Simulation summary

1. Au$_2$La$_3$ (I4/mmm): HSE (remark: doubtful: it relaxed to a cell whose proportions differ from the given one's by over 8%) energy of formation -0.63 eV/atom
2. Cu$_3$YS$_3$ (R$\bar{3}$), at 300 K: r²SCAN lattice thermal conductivity within one 100 nm grain (a) 1.1 W/(m K), lattice thermal conductivity within one 100 nm grain (b) 1.1 W/(m K), lattice thermal conductivity within one 100 nm grain (c) 0.85 W/(m K)
3. amorphous Hf$_{19.8}$Al$_{12.4}$Si$_{3.2}$O$_{64.6}$: r²SCAN+rVV10 (remark: a learned potential made the glass) Cahill-Pohl minimum thermal conductivity at 300 K 0.99 W/(m K), Cahill-Pohl minimum thermal conductivity at high temperature 1.1 W/(m K), longitudinal speed of sound 5.09 km/s, transverse speed of sound 2.71 km/s
4. PuAuCsTe$_3$ (P2$_1$/m): r²SCAN+rVV10 mean electron mass 5.20 m_e
5. PbCrSeO6 (C2): r²SCAN electrons per atom (filled shells, Se 4p) 1.4, band centre from the valence band top (filled shells, Se 4p) -7.14 eV, electrons per atom (filled shells, O 2p) 4.8, band centre from the valence band top (filled shells, O 2p) -3.56 eV
6. LiCs$_2$PO$_4$ (Cmc2$_1$): r²SCAN electron density of states mass 0.45 m_e, effective density of conduction states at 300 K 7.5e+18 per cm³, distance to the next conduction band 0.74 eV, hole mass 6.9 m_e, hole density of states mass 12 m_e, effective density of valence states at 300 K 1.1e+21 per cm³
7. monolayer W$_{0.5}$Mo$_{0.5}$Te$_2$ stacked on monolayer SnSe$_2$: r²SCAN+rVV10 with HSE06 band edges (remark: unreliable, as it has next to no gap) electron barrier from the lower sheet into the upper 1.08 eV
8. TaBaSe$_3$ (P6$_3$/mmc): r²SCAN+rVV10 shear modulus 12.4 GPa, Young's modulus 34.4 GPa, Poisson ratio 0.39, density 7.06 g/cm³, hydrostatic bulk modulus 52.0 GPa, universal anisotropy index 22
9. SnCuLa$_3$Se$_7$ (P6$_3$), Mg$_{Cu}$, in the growth that favours it most: r²SCAN+rVV10 with HSE06 band edges formation energy with Fermi level at valence band top (charge +1) -0.60 eV, formation energy with Fermi level at valence band top (charge 0) 1.55 eV
10. Sc4PdIn3 (P4/mmm), W substituting for Sc (12-fold site), 6.25% W: HISS density of states within about 0.4 eV of the Fermi level 0.506 states/eV per atom
11. lanthanum diarsenide (I4$_1$/amd): r²SCAN volume 24.8 Å³/atom; vs observed: LaAs2 (Cc): volume = 24.90 Å³/atom (295 K, diffraction)
12. Zr$_6$O$_{11}$ (100) surface (Pmm2), terminated by Zr$_3$O$_6$ over Zr$_3$O$_5$, from the bulk band edges: r²SCAN surface ionization energy 3.02 eV